Calculated properties

MgNb<sub>2</sub>S<sub>4</sub> (Pm) was studied in r2SCAN meta-GGA, where its calculated least direct gap equals 0.99 eV.
Li5AlS4 (Pmmn) was studied in r2SCAN meta-GGA, where its calculated least direct gap equals 4.19 eV.
HgPdCl<sub>6</sub> (R-3) was studied in r2SCAN+rVV10, where its calculated least direct gap equals 1.13 eV.
Within r2SCAN meta-GGA, RbKLuTaO5 (P4/nmm) is found to have a calculated least direct gap of 3.62 eV.
tantalum oxydichloride (TaOCl<sub>2</sub>) (P6/mmm) was studied in HSE06 hybrid DFT, where its calculated least direct gap equals 1.53 eV.
niobium trisulphide-I was studied in HSEsol, where its calculated least direct gap equals 1.40 eV, its density equals 4.08 g/cm³ and its energy above competing phases equals -13 meV/atom. As measured, it has a density of 4.143 g/cm³ (distorted ZrSe3 type). As measured, NbS3 (type II, P21/m) has a band gap of 0.38 eV (Peierls (CDW) gap 2Δ, below the Peierls transition, resistivity).
samarium(III) nitride (SmN) (Fm-3m) was studied in HSE06 hybrid DFT (remark: 4f levels left out), where its calculated least direct gap equals 0.84 eV. As measured, SmN (rock salt, Fm-3m) has a smallest direct gap of 1.0 eV (film, 300 K, optical reflection and transmission).
InGaS3 (Ama2) was studied in HSE06+D3, where its calculated least direct gap equals 3.04 eV, its density equals 4.17 g/cm³ and its energy above competing phases equals 17 meV/atom. Experimentally, InGaS3 (P61) has a band gap of 2.73 eV (imaging spectroscopic ellipsometry).
Lu2HfO5 (P-1) was studied in r2SCAN meta-GGA, where its calculated least direct gap equals 4.26 eV.
Within HSE06 hybrid DFT, GeSiS4 (P-42c) is found to have a calculated least direct gap of 2.18 eV.
Na<sub>2</sub>ZnGeO<sub>4</sub> (Pc) was studied in HSE06 hybrid DFT, where its calculated least direct gap equals 4.62 eV.
Ba<sub>2</sub>OBr<sub>2</sub> (Ibam) was studied in r2SCAN+rVV10, where its calculated least direct gap equals 3.60 eV.
Within HSE06 hybrid DFT, argutite (germanium(IV) oxide) is found to have a calculated least direct gap of 3.82 eV, a density of 6.25 g/cm³ and an energy above competing phases of -457 meV/atom. Measurements on GeO2 (P42/mnm) find a band gap of 4.68 eV (rutile, 10 K, optical absorption) and a density of 6.286 g/cm³ (rutile, 293 K, X-ray).
CuInSi2As4 (I-4) was studied in HSE06 hybrid DFT, where its calculated least direct gap equals 1.38 eV.
TlGaO<sub>2</sub> (R32) was studied in HSE06 hybrid DFT, where its calculated least direct gap equals 3.36 eV.
trigonal caesium antimony chloride (P-3m1) was studied in HSE06 hybrid DFT, where its calculated least direct gap equals 3.11 eV. In the lab, Cs3Sb2Cl9 (orthorhombic beta phase, Pnma) shows an optical gap of 2.98 eV (UV-vis diffuse reflectance).
CsGaTe<sub>2</sub> (C2/c) was studied in r2SCAN+rVV10, where its calculated least direct gap equals 1.86 eV.
Within HSE06 hybrid DFT, infinite-layer CaCuO<sub>2</sub> is found to have a calculated least direct gap of 3.09 eV and a density of 4.79 g/cm³.
Sr2ScRuO6 (P2_1/c, no. 14) was studied in DFT (PBE), where its calculated least direct gap equals 0.38 eV.
LiNbMoO6 (Pc) was studied in r2SCAN meta-GGA, where its calculated least direct gap equals 2.53 eV.
Li<sub>11</sub>Bi<sub>2</sub>I<sub>5</sub> (R3m) was studied in HSE06 hybrid DFT, where its calculated least direct gap equals 1.85 eV.
Within HSE06 hybrid DFT, Na<sub>2</sub>SbAsSe<sub>4</sub> (P-1) is found to have a calculated least direct gap of 1.46 eV.
Within HSE06 hybrid DFT, arsenopyrite-type FeAsTe is found to have a calculated least direct gap of 0.49 eV.
Within r2SCAN meta-GGA, Li<sub>4</sub>Ta<sub>2</sub>O<sub>7</sub> (P4mm) is found to have a calculated least direct gap of 1.57 eV.
NaCdSb (Pnma) was studied in HSE06 hybrid DFT, where its calculated least direct gap equals 0.57 eV.
NbOBr<sub>2</sub>F (Imm2) was studied in r2SCAN+D4, where its calculated least direct gap equals 1.89 eV.
Within HSE06 hybrid DFT, Na3LuSb2 (P42/nmc) is found to have a calculated least direct gap of 2.20 eV.
strontium hydride iodide (SrHI) (P4/nmm) was studied in HSE06 hybrid DFT, where its calculated least direct gap equals 4.06 eV.
ilmenite sodium metabismuthate was studied in HSE06 hybrid DFT, where its calculated least direct gap equals 2.78 eV and its calculated band gap with spin-orbit coupling equals 2.71 eV. As measured, it has a band gap of 2.6 eV.
Within HSE06 hybrid DFT, CsCdAs (P-6m2) is found to have a calculated least direct gap of 0.59 eV.
Within DFT (PBE), lead hafnium oxide (PbHfO<sub>3</sub>) (Imma) is found to have a calculated least direct gap of 2.33 eV. Measurements on PbHfO3 (perovskite, Pbam) find a band gap of 3.4 eV (optical measurement).
NaBeAs (P-6m2) was studied in HSE06 hybrid DFT, where its calculated least direct gap equals 1.97 eV.